Calculated properties

With r²SCAN, we obtain for Zr2Ta3C5 in I4/mmm, No. 139 a cell parameter a of 3.227 Å, a unit cell dimension c of 22.77 Å, a D_calc of 11.00 g/cm³, an average nearest-neighbour interatomic distance of 2.231 Å and a minimum interatomic distance of 2.204 Å.
Calculations on La2Pd4Pt2Ge in I4/mmm with r²SCAN (remark: elastically unstable) yield an elastic constant C11 of 130 GPa, an elastic constant C12 of 156 GPa, an elastic constant C13 of 102 GPa, an elastic constant C33 of 192 GPa, an elastic constant C44 of -19.8 GPa and an elastic constant C66 of 40.4 GPa.
Experimentally, Rb2In2(Te4O10)(TeO3)2 (P-1) has a volume of 17.27 Å³/atom (298 K, diffraction). With rVV10, we obtain for Rb2In2(Te4O10)(TeO3)2 in P-1, No. 2 an atomic volume of 18 Å3/atom.
Calculations on Sc3HfRu4 in R-3m, No. 166 with r²SCAN yield an interband ε2 at 0.5 eV of 31, an interband ε2 at 0.75 eV of 13, an interband ε2 at 1 eV of 4.9, an interband ε2 at 1.25 eV of 3.1, an interband ε2 at 1.5 eV of 7.1 and an interband ε2 at 2 eV of 12.
Calculations on Zr6MnCu in I4/mmm, No. 139 with r²SCAN yield a spectral reflectance R(λ) at 450 nm of 55 %, a spectral reflectance R(λ) at 550 nm of 57 %, a spectral reflectance R(λ) at 633 nm of 63 % and a spectral reflectance R(λ) at 650 nm of 64 %.
With r²SCAN, we obtain for Ti8C5 in R-3m a D_calc of 4.58 g/cm³, an energy relative to the most stable decomposition products of 21 meV/atom, an atomization energy per atom of 6.65 eV atom⁻¹ and a total DOS at the Fermi energy of 0.34 per eV per atom.
Calculations on Sb on Si's site in zinc-blende SiGe in F-43m (an ordered alloy) with HSE yield a net magnetic moment of the defect with charge +1 of 0 Bohr magnetons.
With r²SCAN, we obtain for BiSc2WO8 in Cmmm, No. 65 a plasma frequency of 2.79 eV, a square root of the mean-square Fermi velocity of 5.22 ×10⁵ m/s, a ρ0 × λ of 35.0 ×10⁻¹⁶ Ω m², a min. plasma freq. of 0.15 eV, a maximum Drude plasma frequency of 3.56 eV and a product of bulk resistivity and mean free path (ρ0λ) along the optimal axis of 23.2 ×10⁻¹⁶ Ω m².
With r2SCAN+rVV10, we obtain for LiGeTe2 in R-3m, No. 166 a shear modulus μ of 26 GPa and an elastic modulus (E) of 64 GPa.
Calculations on Sr2MgPd4Ge3 in P-4m2, No. 115 with r²SCAN yield a real relative permittivity (n² − k²) at 633 nm of -8.1 and an imaginary part of the dielectric constant at a wavelength of 633 nm of 10.
Calculations on Ni2GaO4 in Fd-3m, No. 227 with r2SCAN+U yield an O quadrupolar asymmetry parameter ηQ of 0.00, a magnitude of CQ(O) of 2.16 MHz and a highest NQR transition frequency for O of 0.648 MHz.
Calculations on LaAg3Si2 in C2/m with r²SCAN yield a 3p orbital population per Si atom (occupied states) of 3.2 and a band center ε_3p − EF of occupied Si states of -2.81 eV.
Calculations on La2PdSn3 in Cm, No. 8 with MACE-MPA-0 (machine-learned potential) yield an atomic volume of 27 Å3/atom.
With r2SCAN+rVV10, we obtain for Tl3U2NpS6 in C2/m, No. 12 a density of states effective mass for electrons of 2.1 mₑ, a conduction band effective density of states Nc at 300 K of 7.8e+19 cm^-3, an energy separation to the next conduction band of the same spin of 0.08 eV, an effective mass of holes of 0.38 mₑ, a density of states effective mass of holes of 1.7 mₑ and an effective valence band density of states (300 K) of 5.7e+19 cm^-3.
With GGA-PBEsol, we obtain for Cs2CuAuI6 in I4/mmm, No. 139 (remark: doubtful) a static relative permittivity of 16.
With r2SCAN with HSE06 band edges, we obtain for C on O's site in Ba3W2O9 in R-3c (site 36f at -0.0 0.16 0.09) (remark: further charges may be stable) an unpaired electron count at charge +4 of 0.00, an unpaired electron count at charge +3 of 1, an unpaired electron count at charge +2 of 0.00, an unpaired electron count at charge -1 of 1 and an unpaired electron count at charge -2 of 0.00.
With r2SCAN+rVV10, we obtain for RaAc2MnS5 in I4/mcm, No. 140 a critical temperature for antiferromagnetic order of 55 K, a mean-field transition temperature TMF of 80 K, a paramagnetic Curie temperature θp of -80 K, a spin wave (SW) bandwidth WSW of 8.3 meV, a largest spin-wave velocity of 6.5 km s⁻¹ and a smallest spin wave velocity of 3.5 km s⁻¹.
With r²SCAN, we obtain for AgPdSe3 in C2/m, No. 12 a 4d orbital population per Ag atom (occupied states) of 9.8, a band center ε_4d − EF of occupied Ag states of -4.03 eV, a 4d orbital population per Pd atom (occupied states) of 8.9, a band center ε_4d − EF of occupied Pd states of -3.62 eV, a 4p orbital population per Se atom (occupied states) of 4.3 and a band center ε_4p − EF of occupied Se states of -3.74 eV.
Calculations on valence-band holes in BPSe4 in I-4, No. 82 with r2SCAN + SOC yield a largest ratio of power factor to scattering time at 300 K of 11 ×10¹⁰ W/(m K² s), a largest ratio of power factor to scattering time at 600 K of 28 ×10¹⁰ W/(m K² s) and a largest ratio of power factor to scattering time at 900 K of 41 ×10¹⁰ W/(m K² s).
With r2SCAN shifted to the HSE06 gap, we obtain for K3HoSi3O9 in Pmn21, No. 31 (remark: 4f levels left out) a direct absorption edge (α = 1 μm⁻¹) of 6.02 eV, a calculated optical absorption onset relative to Eg of 0.53 eV, a direct absorption edge (α = 10 μm⁻¹) of 8.00 eV, a direct absorption coefficient at 589 nm of 0.00 per μm and a maximum theoretical PV efficiency for a 0.5-micrometer-thick absorber (direct absorption only) of 0.0 %.
Calculations on Sn at the Bi position (Sn_Bi) in skippenite (Bi2TeSe2) in R-3m, No. 166 (growth conditions giving the lowest defect formation energy) with r2SCAN+rVV10 with HSE06 band edges (remark: further charges may be stable) yield an E_f(q = 0, EF = E_VBM) of 0.34 eV and an E_f(q = -1, EF = E_VBM) of 0.82 eV.
Calculations on NiAs-type IrSn with r²SCAN yield a CIE 1976 lightness of 79, a CIE a* of 2, a CIELAB b* (+ yellow, − blue) of 5 and a colour coordinate C* (CIELAB) of 5.
With r²SCAN, we obtain for MoMnSi in P-62m, No. 189 an average Bader volume of Mo of 15.3 Å^3, an average Bader volume of Mn of 10.9 Å^3 and an average Bader volume of Si of 14.3 Å^3.
Calculations on Ba3Sn2P4 in C2/c, No. 15 with r2SCAN+rVV10 yield a VB1–VB2 splitting of 0.28 eV.